First-principles data

According to PBE, SnCd3Se2Te2 (No. 99) (+0.8% uniaxial deformation along [110]) has a calculated band gap of 0.0 eV.

According to r2SCAN, GdRuC2 (No. 63) has a density of 8.89 g/cm³, a cohesive energy of 6.66 eV/atom and a states at Fermi level of 0.47 per eV per atom.

According to r2SCAN, BaGa2Ge2 (No. 139) has a volume of 24 Å³/atom.

At the r2SCAN, from the optical spectrum level, PtTe (No. 166) shows a plasma energy of the free electrons of 6.21 eV.

At the PET-OMat-S (machine-learned potential) level, TiCuAl (No. 107) shows a lowest optical phonon at the zone centre (negative if imaginary) of 182.7 cm⁻¹.

According to r2SCAN, YCuTe2 (No. 156) has a mean electron mass of 0.61 m_e.

According to r2SCAN, SrPaN2 (R-3m) has a density of 8.60 g/cm³, a cohesive energy of 5.98 eV/atom and a states at Fermi level of 0.456 per eV per atom.

At the r2SCAN level, VPO4·H2O (C2/c) shows a density of 3.12 g/cm³, an energy above competing phases of -29 meV/atom and a cohesive energy of 5.07 eV/atom.

At the PET-OMAD-S (machine-learned potential) level, WRe (No. 221) shows a volume of 15 Å³/atom.

According to rev-vdW-DF2, AlB2-type niobium diboride has a density of states within about 0.2 eV of the Fermi level of 0.342 states/eV per atom and a mean Fermi velocity of 8.169 10⁵ m/s.

At the r2SCAN+U level, Co2O(PO4) (No. 15) shows a largest altermagnetic splitting of 0.47 eV, a mean altermagnetic splitting of 0.082 eV and a lead of the best altermagnetic order over the best other of 115.5 meV per magnetic atom.

According to rev-vdW-DF2, a 2D slab of Sb2PCl2I has a calculated band gap of 1.0 eV.

Experimentally, unstrained GaAs (zinc blende, F-43m) has a hole mass of 0.5 m_e. At the PBE+D3(BJ) level, gallium monoarsenide (GaAs) ([110], [001] shear strain component = +2.25%) shows a hole mass (harmonic mean over directions) of 0.064 m_e, an energy relative to the unstrained cell of 1.975 meV/atom and a shear stress of 1.224 GPa.

According to HSE06, KZnBi (No. 194) has an energy of formation of -0.4 eV/atom.

According to r2SCAN, SrMg3Tl (No. 107) has a width of the hyperbolic range of photon energy of 0.00 eV, a chroma C* of 6, a lightness L* of 82, a redness a* of 5, a yellowness b* of 3 and a least plasma energy over polarisations of 5.04 eV.

According to PBEsol, vacancy-ordered double perovskite cesium hexabromostannate(IV) (No. 225) has a Poisson's ratio (Hill average) of 0.265, a longitudinal speed of sound in a polycrystal of 2.060 km/s, a transverse speed of sound in a polycrystal of 1.164 km/s and an elastic Debye temperature of 117.8 K.

According to r2SCAN+U+rVV10, ordered W0.5Mo0.5Cl3 (No. 149) has an energy of formation of -1.2 eV/atom.

At the r2SCAN+U level, FeAl2F9 (No. 164) shows a largest atomic moment of 4.13 μB, a magnetisation of 0.00 T and a lead of parallel spins over the best other order of -2 meV per magnetic atom.

At the r2SCAN level, calcium diboride (CaB2) (No. 191) shows a least plasma energy over polarisations of 2.77 eV, a share of sunlight that a flat surface absorbs of 51 %, a plasmonic quality −ε1/ε2 at 800 nm of 0.58, a reflectance at 800 nm of 50 %, a transmittance of daylight through a film 10 nm thick of 55 % and a contrast of the reflectance between polarisations at 800 nm of 47 points.

At the r2SCAN level, CaCuSe2 (No. 123) (remark: doubtful) shows a density of states within about 0.2 eV of the Fermi level of 0.270 states/eV per atom.

Experimentally, unstrained Zr0.5Ti0.5O2 (alloy, Pbcn) has a band gap of 3.65 eV (diffuse reflectance at room temperature). According to GW (G0W0@PBEsol), ordered Zr0.5Ti0.5O2 (No. 65) ((100) biaxial strain, ε = -0.8%) has a calculated smallest direct gap of 3.792 eV.

At the r2SCAN level, Ag16O5 (No. 111) shows a width of the hyperbolic range of photon energy of 0.00 eV, a chroma C* of 13, a lightness L* of 66, a redness a* of -6, a yellowness b* of 12 and a least plasma energy over polarisations of 0.08 eV.

According to r2SCAN, ScRuAl (No. 63) has a density of 5.79 g/cm³, a cohesive energy of 5.28 eV/atom and a states at Fermi level of 0.84 per eV per atom.

At the HSE06 level, LiHCl2 (No. 31) shows a calculated least direct gap of 7.51 eV.